First-principles data

At the r2SCAN shifted to the HSE06 gap level, K2RaNb2O7 (I4/mmm) shows a direct-transition absorption onset at α = 1 × 10⁴ cm⁻¹ of 4.00 eV, a calculated absorption onset energy minus bandgap of 1.31 eV, a direct-transition absorption onset at α = 10 × 10⁴ cm⁻¹ of 4.09 eV, a direct contribution to the absorption coefficient at 589 nm of 0.00 per μm and a η_max of an ideal 0.5 μm thick solar cell (direct transitions only) of 0.7 %.

According to r2SCAN meta-GGA, Sr2Ca (I4/mmm) has an ε2 at 0.5 eV excluding the intraband (Drude) term of 52, an ε2 at 0.75 eV excluding the intraband (Drude) term of 30, an ε2 at 1 eV excluding the intraband (Drude) term of 22, an ε2 at 1.25 eV excluding the intraband (Drude) term of 16, an ε2 at 1.5 eV excluding the intraband (Drude) term of 11 and an ε2 at 2 eV excluding the intraband (Drude) term of 4.4.

According to r2SCAN meta-GGA, SrMg3Ni (Pm-3m) has a main component Vzz of the EFG tensor at Sr of 0.00 ×10²¹ V/m², a main component Vzz of the EFG tensor at Mg of -2.89 ×10²¹ V/m², an asymmetry parameter of the electric field gradient at Mg of 0.00, an absolute value of the nuclear quadrupole coupling constant of magnesium of 13.9 MHz, a position of the highest-frequency peak in the magnesium NQR spectrum of 4.17 MHz and a main component Vzz of the EFG tensor at Ni of 0.00 ×10²¹ V/m².

According to r2SCAN meta-GGA, FePt3O8 (P63mc) (300 K) has a median mean free path Λ of thermal energy carriers of 140 nm, a median group velocity vg of the heat carriers of 2.8 km/s and a median lifetime of heat-carrying phonons of 33 ps.

At the r2SCAN meta-GGA level, Y2PdSi3 (Fmmm) shows a plasma frequency of 3.29 eV, a vF,rms of 4.32 ×10⁵ m/s, a λ × ρ0 of 20.6 ×10⁻¹⁶ Ω m², a lowest Drude plasma frequency of 3.14 eV, a largest intraband plasma frequency of 3.53 eV and a resistivity scaling figure of merit ρλ for the best axis of 17.8 ×10⁻¹⁶ Ω m².

According to r2SCAN meta-GGA, Li4(BH4)(NH2)3 (I213) (remark: signs depend on the cell's orientation) has a SHG tensor component d14 of 0.02 pm/V.

At the r2SCAN meta-GGA level, Y2Pt5Ga4 (P-3m1) shows a V/N of 18.5 Å³ per atom.

At the r2SCAN+U+rVV10 level, Tl2VBr4 (Pbam) shows an electron DOS mass mde of 0.41 m_0, a conduction band effective density of states Nc at 300 K of 6.6e+18 cm⁻³, an E(next same-spin CB) − E(lowest CB) of 0.20 eV, an E_CBM(opposite spin) − E_CBM of 0.08 eV, a hole mass of 2.4 m_0 and a hole density-of-states effective mass of 1.7 m_0.

At the r2SCAN meta-GGA level, Pu2ZnSi3 (Fmmm) shows a Pu 6d orbital occupancy per atom of 2.7, a centroid of the occupied Pu 6d PDOS (EF = 0) of -3.02 eV, a Pu 5f orbital occupancy per atom of 5.4, a centroid of the occupied Pu 5f PDOS (EF = 0) of -1.05 eV, a Zn 3d orbital occupancy per atom of 9.9 and a centroid of the occupied Zn 3d PDOS (EF = 0) of -7.96 eV.

At the r2SCAN meta-GGA level, La4Cu5Sb8 (P4mm) shows a V/N of 24.2 Å³ per atom.

At the r2SCAN meta-GGA level, Li4PN3 (Cc) shows an electron DOS mass mde of 0.59 m_0, a conduction band effective density of states Nc at 300 K of 1.1e+19 cm⁻³, a gap to the next-higher conduction band of 1.25 eV, a hole mass of 3.8 m_0, a hole density-of-states effective mass of 10 m_0 and an effective density of states at the valence band edge at 300 K of 8.2e+20 cm⁻³.

According to r2SCAN meta-GGA, CsCl-type zirconium cobalt has an elastic shear modulus of 67.5 GPa, an E-modulus of 173 GPa, a ν of 0.28, a mass per unit volume of 7.54 g/cm³, a bulk modulus of 133 GPa and a universal anisotropy index A^U of 0.01. In the lab, it shows a shear modulus of 49.2 GPa (polycrystal, 296 K, ultrasonic), a Young's modulus of 132 GPa (polycrystal, 296 K, ultrasonic), a Poisson's ratio of 0.338 (polycrystal, ultrasonic), a density of 7.7 g/cm³ and a bulk modulus of 140 GPa (polycrystal, 296 K, ultrasonic).

According to HSE06 with spin–orbit coupling, IrSbP (P21/c) has a relaxation-time-normalized electrical conductivity of the undoped crystal at 900 K of 0.0035 ×10¹⁸ per Ω m s.

According to HSE06 hybrid DFT, LaBr2I (P21/m) has a formation energy of -2.14 eV atom⁻¹.

At the r2SCAN meta-GGA level, CuZn2Ga6 (R3) shows a main component Vzz of the EFG tensor at Cu of -0.62 ×10²¹ V/m², an asymmetry parameter of the electric field gradient at Cu of 0.00, an absolute value of the nuclear quadrupole coupling constant of copper of 3.28 MHz and a position of the highest-frequency peak in the copper NQR spectrum of 1.64 MHz.

At the DFT (PBEsol) level, Ti3HgCd (I4mm) shows a mass per unit volume of 8.56 g/cm³, a decomposition energy (negative if stable) of 54 meV/atom and a N(EF) of 0.78 per eV per atom.